First-principles data

r2SCAN+rVV10 gives Zr₂Co₂BiSb (No. 115) a formation enthalpy of -0.60 eV atom⁻¹.

r²SCAN gives LiAsTe₂ (No. 227) a formation enthalpy of -0.38 eV atom⁻¹.

PBE0 predicts that KAsF₆ (No. 225) has a formation enthalpy of -2.55 eV atom⁻¹.

PBE predicts that In2Ga3Al3N8 (Pm) (remark: doubtful: it includes the strain energy of another functional's geometry) has a formation enthalpy of -0.58 eV atom⁻¹.

PBE predicts that La₂ZnSb₄ (No. 115) has a formation enthalpy of -0.80 eV atom⁻¹.

r2SCAN+D4 gives Zn₂Se₂·5H₂O (No. 5) a formation enthalpy of -0.97 eV atom⁻¹.

r2SCAN+U predicts that CrTiCl₂F₄ (No. 15) has a formation enthalpy of -2.78 eV atom⁻¹.

PBE predicts that TiNbSi (P3m1) has a formation enthalpy of -0.09 eV atom⁻¹.

PET-OMAD-S (machine-learned potential) predicts that ordered TlBiTe₀.₅Se₁.₅ (No. 8) has a formation enthalpy of -0.38 eV atom⁻¹.

r²SCAN gives Mn₂GaO₄ (No. 8) a formation enthalpy of -2.01 eV atom⁻¹.

PBE gives Pr₂O₂Se (No. 38) a formation enthalpy of -2.90 eV atom⁻¹.

r²SCAN gives InCu₂Sb (No. 187) a formation enthalpy of -0.04 eV atom⁻¹.

r²SCAN predicts that SbPSO₇ (No. 1) has a formation enthalpy of -1.69 eV atom⁻¹.

r2SCAN+rVV10 predicts that AcAgSb₂ (No. 44) has a formation enthalpy of -0.83 eV atom⁻¹.

r2SCAN+U gives Na₂MoF₆ (No. 136) a formation enthalpy of -2.93 eV atom⁻¹.

r²SCAN predicts that Cu5Al (Pmmn) has a formation enthalpy of -0.14 eV atom⁻¹.

PBE predicts that DyNi₄B₄ (No. 216) (no spin) has a formation enthalpy of -0.36 eV atom⁻¹.

r²SCAN gives NaLiHg2Bi2 (P-3m1) a formation enthalpy of -0.22 eV atom⁻¹.

r2SCAN+rVV10 predicts that BaTi₂O₅ (No. 12) has a formation enthalpy of -3.45 eV atom⁻¹.

PET-OMAD-S (machine-learned potential) gives ordered ZnSe₀.₂₅Te₀.₇₅ (No. 115) a formation enthalpy of -0.46 eV atom⁻¹.

r²SCAN gives LiYPb (P-6m2) a formation enthalpy of -0.62 eV atom⁻¹.

optB86b-vdW predicts that ordered In₀.₂₅Ga₀.₇₅Se (No. 156) (remark: doubtful: it includes the strain energy of another functional's geometry) has a formation enthalpy of -0.53 eV atom⁻¹.

r2SCAN+rVV10 gives CsBeAlAs₂ (No. 119) a formation enthalpy of -0.63 eV atom⁻¹.

r2SCAN+U gives Mn2FeAsO8 (Cmmm) a formation enthalpy of -1.67 eV atom⁻¹.

PBE predicts that NaGaSe2 (I-42d) has a formation enthalpy of -0.86 eV atom⁻¹.

r²SCAN predicts that CrFe₂GaGe₂ (No. 65) has a formation enthalpy of -0.01 eV atom⁻¹.

r²SCAN gives K2Li3AuO4 (C2/m) a formation enthalpy of -1.44 eV atom⁻¹.

MACE-MPA-0 (machine-learned potential) gives RuWCN (No. 186) a formation enthalpy of 0.11 eV atom⁻¹.

r²SCAN gives WGe₂ (No. 139) a formation enthalpy of 0.13 eV atom⁻¹.

r²SCAN gives orthorhombic Ca₂Si (No. 62) a formation enthalpy of -0.55 eV atom⁻¹. Measurements on it find a formation enthalpy of -168 kJ/mol (powder, 298 K, Knudsen effusion mass spectrometry and microbalance).

HSE06+D3 gives Tl₅Se₂Br (No. 140) a formation enthalpy of -0.51 eV atom⁻¹. As measured, Tl5Se2Br (I4/mcm) has a formation enthalpy of -384.3 kJ/mol (298 K, EMF).

r²SCAN gives MgIn2 (Cmmm) a formation enthalpy of -0.09 eV atom⁻¹.